First-principles data

Within hybrid DFT (HSE06), ThTeSe [Pnma] is found to have a theoretical min. direct gap of 0.59 eV and a theoretical E_gap with SO coupling of 0.29 eV. Within hybrid DFT (HSE06), a pair made of F on the O site and a N interstitial (F_O–N_i) in baddeleyite-type hafnium oxide (remark: F_O–N_i can rearrange into a lower defect) is found to have a metastable (2+/+) level relative to the valence band maximum of 2.22 eV, a metastable (2+/+) level's depth below the conduction band minimum of 3.47 eV, a metastable (+/0) level relative to the valence band maximum of 2.22 eV, a metastable (+/0) level's depth below the conduction band minimum of 3.47 eV, a metastable (0/-) level relative to the valence band maximum of 3.98 eV and a metastable (0/-) level's depth below the conduction band minimum of 1.71 eV. NiFeV4 [P4/mmm] was studied in DFT-PBEsol, where its polycrystalline shear wave velocity equals 2.664 km/s and its θD from elastic constants equals 391.0 K. MgTe (magnesium telluride) [Pmmn] was studied in r²SCAN+rVV10, where its largest phonon frequency in the Brillouin zone equals 311 cm-1, its highest zone-center longitudinal optical phonon frequency equals 299 cm-1, its arithmetic mean of the phonon frequencies equals 156 cm-1, its first-moment Debye temperature equals 300 K, its largest gap in the vibrational density of states (VDOS) equals 39 cm-1 and its vibrational zero-point energy equals 29.0 meV/atom. Measurements on MgTe (phase not stated) find a zone-centre LO phonon of 292 cm⁻¹ (300 K, Raman spectroscopy). Within r²SCAN+U+rVV10, CuFe2Cl8 [C2/m] is found to have an average on-site plus induced spin moment μs per Cu of 1 μ_B and an average on-site plus induced spin moment μs per Fe of 5 μ_B. Pb4Sr2Te5S [C2/m] (using the Sr2Sn4Te5S cell parameters) was studied in hybrid DFT (HSE06), where its wavenumber of the lowest-lying optical phonon at the Brillouin zone centre (negative if imaginary) equals 27.49 cm-1. A Zn-on-Mg antisite defect (Zn_Mg) in ordered Mg0.75Zn0.25S [P-43m] (at the defect's most favorable μ limit) was studied in r²SCAN with HSE06 band edges, where its E_f(q = +2, EF = E_VBM) equals 0.18 eV, its E_f(q = +1, EF = E_VBM) equals -0.07 eV and its E_f(q = 0, EF = E_VBM) equals 0.00 eV. Within DFT (r2SCAN), Cu2Ni [Pnma] is found to have a density of states at the Fermi level of 0.51 per eV per atom. A (201)-oriented surface of IrTe2 (iridium ditelluride) [C2/m] was studied in DFT (r2SCAN), where its vacuum work function equals 5.16 eV. When IrTe2 (P-3m1) is measured, the work function is 5.3 eV (single crystal, (001) face, 298 K, photoemission secondary-electron edge). Within r²SCAN+rVV10, Fe (110) bonded to rock salt-type HfC (110) is found to have an interfacial separation of 1.90 Å. Holes in AgCd2GaS4 [Pmn21] was studied in HSE06 + SOC, where its maximum PF/τ at 300 K with a Seebeck coefficient of at least 100 μV/K in magnitude equals 8.6 ×10¹⁰ W/(m K² s). SrPb4Se5 [Immm] was studied in DFT-PBEsol, where its wavenumber of the lowest-lying optical phonon at the Brillouin zone centre (negative if imaginary) equals 36.11 cm-1. CdRbAs [P4/nmm] was studied in DD-RSH-CAM with spin-orbit coupling, where its theoretical VBM–CBM gap equals 0.86 eV. A neutral Ti vacancy (V_Ti) (site 2 of 2) in Ti2HfCr3N6 [P3m1] (48-site supercell, all Δμ = 0 relative to the elemental phases) was studied in PET-OMat-S (machine-learned potential), where its energy of formation equals 3.13 eV. Within r²SCAN with HSE06 band edges, a Ta interstitial (Ta_i) in rhombohedral yttrium oxyfluoride (at the defect's most favorable μ limit) (remark: further charges may be stable) is found to have an E_f(q = +5, EF = E_VBM) of -10.46 eV, an E_f(q = +4, EF = E_VBM) of -7.89 eV, an E_f(q = +3, EF = E_VBM) of -5.66 eV, an E_f(q = +2, EF = E_VBM) of -2.10 eV and an E_f(q = +1, EF = E_VBM) of 1.81 eV. Within TPSS, ZrHf2CN2 [P3m1] is found to have a theoretical VBM–CBM gap of 0.00 eV.